When ZnBeTe2 (R3m) is calculated with r²SCAN+rVV10 and r²SCAN, the mean longitudinal polar phonon is 35 meV.
When Gd(OH)S (Pnma) is calculated with an estimate of Ce³⁺'s light (r²SCAN+U ΔSCF and a learned potential's force constants, scaled to measurement), the estimated energy of Ce³⁺'s 5d-4f emission is 2.58 eV.
We ran r2SCAN on Y4Rh2Ir intermetallic (R-3m) and found that its energy of formation is -0.79 eV/atom.
We ran PET-OMat-S (machine-learned potential) on Zn2SnSeTe2 (P3m1) and found that its elastic constant C11 is 52.14 GPa, its elastic constant C12 is 28.97 GPa, its elastic constant C13 is 18.26 GPa, its elastic constant C33 is 52.50 GPa and its elastic constant C44 is -23.76 GPa.
When niobium vanadium copper silicide (NbVCu2Si4) (P4mm) is calculated with r2SCAN, the electrons per atom (filled shells, Nb 4d) is 4.7, the band centre from the Fermi level (filled shells, Nb 4d) is -2.90 eV, the electrons per atom (filled shells, V 3d) is 4.2, the band centre from the Fermi level (filled shells, V 3d) is -2.13 eV, the electrons per atom (filled shells, Cu 3d) is 9.7 and the band centre from the Fermi level (filled shells, Cu 3d) is -4.09 eV.
When Zr5Mn4In (P4/mmm) is calculated with r2SCAN, the field gradient Vzz (In) is -12.1 ×10²¹ V/m², the field gradient's asymmetry (In) is 0.00, the quadrupole coupling size (In) is 226 MHz and the highest NQR line (In) is 37.6 MHz.
When copper zinc oxide (Cu6ZnO8) (Fm-3m) is calculated with r²SCAN+DMFT at 600 K, the magnetic ions' share of the states at the poorer edge of the gap by DMFT, taken as 0 if there is no gap or a wide band sets it is 0.00 %.
When BaSr10Ca6 intermetallic (P-31m) is calculated with r2SCAN, the volume is 53.4 Å³/atom.
When SrMgCuGe2 (I-4m2) is calculated with r2SCAN, the colour CIELAB (L*) is 72, the colour CIELAB (a*) is -1, the colour CIELAB (b*) is -3 and the colour CIELAB (C*) is 3.
We ran r2SCAN on a dilute Mn solute in kagome Fe3Sn2 (R-3m) (remark: it replaces Fe; with a chemical potential of 0.0 eV for the replaced atom) and found that its heat of solution from its element is -0.10 eV.
We ran r²SCAN+U on VCrGaO4Cl (C2/m) and found that its net moment is 0.00 μB/atom.
When a Mg3P2(110) (Ia-3)/TlSbTe2(10-11) (R-3m) stack is calculated with r²SCAN+rVV10, the work of separation is 0.63 J/m², the shortest distance across is 2.52 Å and the interface dipole is -0.12 eV.
When V2Ti2Sr3NaN8 (P4mm) is calculated with r2SCAN, the density is 4.46 g/cm³, the energy above competing phases is 53 meV/atom, the cohesive energy is 5.32 eV/atom and the states at Fermi level is 0.09 per eV per atom.
When Cu (Fm-3m) is calculated with HSEsol, the volume is 11.5 Å³/atom. In experiments on it, the volume is 11.81 Å³/atom (diffraction).
When a C-on-O substitution in lithium uranium oxide (Li4UO5) (I4/m) (2b (0, 0, 0.5)) is calculated with r²SCAN with HSE06 band edges, the unpaired electrons (charge +4) is 0.00, the unpaired electrons (charge +3) is 1, the unpaired electrons (charge +2) is 0.00, the unpaired electrons (charge 0) is 2, the unpaired electrons (charge -1) is 1 and the unpaired electrons (charge -2) is 0.00.
We ran r²SCAN+U on strontium manganese titanium oxide (Sr2MnTiO5) (Ima2) and found that its bulk over shear modulus is 2.00, its longitudinal sound speed is 6.46 km/s, its transverse sound speed is 3.54 km/s, its mean sound speed is 3.94 km/s, its Debye temperature is 491 K and its minimum lattice thermal conductivity is 1.3 W/(m K).
When Sr3Mg4Ag4 intermetallic (Immm) is calculated with r2SCAN, the daylight through a 10 nm film is 42 %, the width of hyperbolic range is 0.00 eV and the mean interband ε2 from 800 to 2500 nm is 47.
When VWIr10 intermetallic (Imm2) is calculated with optB88-vdW (remark: doubtful: it includes the strain energy of another functional's geometry), the energy of formation is -0.23 eV/atom.
When CaAg2In3 intermetallic (Immm) is calculated with r2SCAN, the mean Bader basin volume (Ca) is 14.7 Å³, the mean Bader basin volume (Ag) is 24.6 Å³ and the mean Bader basin volume (In) is 25.9 Å³.
When MnNi4Zn5 intermetallic (P4/mmm) is calculated with r2SCAN, the mean Bader charge (Mn) is 0.36 e, the mean Bader charge (Ni) is -0.24 e and the mean Bader charge (Zn) is 0.12 e.
When Sr3BeN2O (P4/mmm) is calculated with r²SCAN+rVV10, the calculated band gap is 1.49 eV.
When YPt3Al5 intermetallic (Pnma) is calculated with r2SCAN, the plasma frequency is 4.01 eV, the rms Fermi velocity is 5.82 ×10⁵ m/s, the resistivity times mean free path is 18.7 ×10⁻¹⁶ Ω m², the lowest plasma frequency is 2.71 eV, the highest plasma frequency is 5.64 eV and the resistivity times mean free path along best axis is 10.1 ×10⁻¹⁶ Ω m².
We ran r²SCAN+U on manganese titanium oxide (MnTi2O5) (Cmcm) and found that its net moment is 0.00 μB/atom.
We ran r²SCAN, from the Fermi surface on scandium iridium silicide (ScIr2Si2) (I4/mmm) and found that its mean plasma frequency is 4.48 eV.
We ran r2SCAN on Ta2Ti4C3As3 (C2/c) and found that its electrons per atom (filled shells, Ti 3d) is 2.9, its band centre from the Fermi level (filled shells, Ti 3d) is -2.64 eV, its electrons per atom (filled shells, Ta 5d) is 3.9, its electrons per atom (filled shells, C 2p) is 3.4, its band centre from the Fermi level (filled shells, C 2p) is -3.82 eV and its electrons per atom (filled shells, As 4s) is 1.6.
When KPN2 (I-42d) is calculated with r2SCAN, the energy above hull is 0.0 meV/atom, the cohesive energy is 4.16 eV/atom and the density is 3.29 g/cm³.
When a La(100) (Fm-3m)/HfZrO4(001) (P-1) [baddeleyite (001)] stack is calculated with r²SCAN+rVV10 (remark: this method failed a lab check: work of separation), the work of separation is 2.33 J/m².
We ran HSE06 on a Se-on-P substitution in sodium phosphide (NaP15) (P-1) (lattice site 2i, frac. coords [0.11, 0.91, 0.35]) and found that its transition level above valence band (+1/0) is 1.67 eV, its transition level below conduction band (+1/0) is 0.37 eV, its transition level above valence band (0/-1) is 1.85 eV and its transition level below conduction band (0/-1) is 0.19 eV.
When YZr intermetallic (Pbcm) is calculated with r2SCAN, the resistivity times mean free path along worst axis is 30.1 ×10⁻¹⁶ Ω m² and the spin polarisation of current is 9 %.
When thallium cadmium selenide (Tl2CdSe4) (I-4) is calculated with r²SCAN+rVV10, the nearest neighbours (Cd–Se) is 2.65 Å and the nearest neighbours (Tl–Se) is 2.67 Å.
When potassium actinium neptunium sulfide (K2Ac2NpS6) (C2/m) is calculated with r²SCAN+rVV10, the sizes of spin moments (with spin-orbit coupling, Np) is 2.78 μB and the net spin moment (with spin-orbit coupling) is 2.87 μB per formula unit.
We ran r2SCAN on the (100) surface of SrW4C4 (I4/m) and found that its surface energy is 2.00 J/m2.